Calculated properties

Task: estimate the GGA-PBEsol result for ScTh2 (space group I4/mmm, No. 139).
Answer: volume 28.4 Å³/atom

Task: estimate the r2SCAN+rVV10 result for Hg2NiPd3S6 (space group P-3m1, No. 164).
Answer: density 7.48 g/cm³, cohesive energy 3.57 eV/atom and states at Fermi level 0.143 per eV per atom

Task: estimate the GGA-PBE result for Co3Fe2GaY5 (space group Cmcm, No. 63).
Answer: volume 19.7 Å³/atom

Q: What does GGA-PBE give for N2VW (space group P-6m2, No. 187)?
A: The lowest optical phonon at the zone centre (negative if imaginary) is 205.0 cm⁻¹.

Q: What does r²SCAN give for chalcopyrite CdGeP2 (space group I-42d)?
A: The density is 4.57 g/cm³, the energy above competing phases is -19 meV/atom and the cohesive energy is 3.10 eV/atom.
In experiments on it, the density is 4.48 g/cm³ (chalcopyrite).

Q: What does GGA-PBE give for LiAlH4 (space group I41/a)?
A: The net magnetic moment is 0.00 μB/atom.

Task: estimate the MACE-MPA-0 (machine-learned potential) result for rock-salt CTi (under an applied pressure of 6 GPa).
Answer: volume 10.0 Å³/atom
As measured, CTi (Fm-3m) at ambient pressure has a volume of 10.13 Å³/atom (diffraction).

Q: What does r2SCAN+D4 give for H3NP4S3 (space group P21/m, No. 11)?
A: The calculated least direct gap is 2.59 eV.